DFT results

- GaCoGe [No. 216]: hybrid DFT (HSE06) DOS near EF (about ±0.2 eV) 0.420 states/eV per atom, mean Fermi velocity ⟨vF⟩ 9.186 10⁵ m/s
- Al3PdRh2Zr3 [No. 189]: PET-OMat-S (machine-learned potential) G_Hill 48.70 GPa, Young's modulus (Voigt–Reuss–Hill average) 130.4 GPa, elastic stiffness coefficient c11 197.7 GPa, elastic stiffness coefficient c12 88.24 GPa, elastic stiffness coefficient c13 122.8 GPa, elastic stiffness coefficient c33 152.7 GPa
- Al3InPAs3 [No. 25]: GFN1-xTB (tight binding) atomic volume 22.8 Å³ per atom
- ZnNi [No. 63]: DFT (r2SCAN) atomic volume 11.9 Å³ per atom; vs measured: ZnNi (Pm-3m): volume = 12.30 Å³/atom (diffraction)
- K7CN2 [No. 12]: DFT-PBEsol shear elastic modulus 1 GPa, E-modulus 4 GPa
- CrGeTe3 [R-3]: r²SCAN+SOC magnetic polarization J (spin only) 0.25 T; vs measured: net moment = 0.6 μB/atom (roughly, at 2 K, by SQUID magnetometry, on a single crystal)
- cubic yttrium oxide [No. 206], As_Y, Wyckoff position 8a (0, 0, 0): r²SCAN with HSE06 band edges PL FWHM (300 K, hole capture, initial charge -2) 0.63 eV
- SiC, Na migration by the interstitial mechanism, 3C, charge +1: CCSD(T) embedded in RPA+ (remark: this method missed its lab check) migration barrier in all three dimensions 2.01 eV
- wurtzite beryllium oxide [No. 186], (B_Be–V_Be) defect complex: hybrid DFT (HSE06) (remark: another spin is within 0.1 eV) total magnetic moment in charge state +2 3 μ_B
- ReTlOBr4 [No. 12]: hybrid DFT (HSE06) computed bandgap energy 0.00 eV
- Fe5SrP3 [No. 63]: DFT (r2SCAN) formation enthalpy -0.49 eV per atom
- SnCuLaS3 [No. 62]: DFT (r2SCAN) average La Bader charge 1.89 e, average Cu Bader charge 0.48 e, average Sn Bader charge 1.09 e, average S Bader charge -1.16 e
- Cu5Zn4 [I4/mmm]: DFT (r2SCAN) second-order elastic constant C11 216 GPa, second-order elastic constant C12 56.6 GPa, second-order elastic constant C13 125 GPa, second-order elastic constant C33 152 GPa, second-order elastic constant C44 77.4 GPa, second-order elastic constant C66 12.7 GPa
- ScRu in contact with Ge(111): DFT (r2SCAN) γ_int -0.40 J/m²
- NbCs2SCl5 [No. 107]: r²SCAN+rVV10 B/G 1.98, speed of longitudinal sound waves 2.76 km/s, vt 1.51 km/s, vm 1.69 km/s, θD 162 K, κL,min 0.34 W/mK
- MnIr4 [I4/m], (110) surface, 8.5 Å film: PBEsol+SOC (remark: not the ground state) E_vac − EF 5.23 eV